Calculations on orthorhombic Bi$_2$Rh$_3$Sn (space group Cmcm) with DFT-r2SCAN yield an atomic volume of 20 Å3/atom.

With r²SCAN+rVV10, we obtain for tetragonal F$_6$K$_4$Mg$_2$NbO$_6$Os (space group I4/mmm) an atomic volume of 12 Å3/atom.

With r²SCAN+rVV10, we obtain for HfW2O8 (space group P-3m1) (remark: doubtful: it relaxed to a cell whose proportions differ from the given one's by over 8%) an atomic volume of 15 Å3/atom.

Measurements on B6Eu (Pm-3m) find a volume of 10.51 Å³/atom (diffraction). Calculations on cubic B$_6$Eu (space group Pm-3m) with DFT-PBE yield an atomic volume of 10 Å3/atom.

Calculations on tetragonal B$_2$CNi$_2$Y (space group I4/mmm) with rev-vdW-DF2 yield an atomic volume of 11 Å3/atom.

Calculations on orthorhombic AsInSeZn (space group Pmn2$_1$) with DFT-r2SCAN yield an atomic volume of 26 Å3/atom.

With rVV10, we obtain for monoclinic C$_8$H$_{18}$N$_2$Te$_4$ (space group C2/m) (+0.75% (100) biaxial strain) (remark: doubtful: the cell isn't fully relaxed) an atomic volume of 14 Å3/atom.

Calculations on trigonal Gd$_2$MoO$_9$Ra$_3$ (space group P-3m1) with DFT-r2SCAN yield an atomic volume of 16 Å3/atom.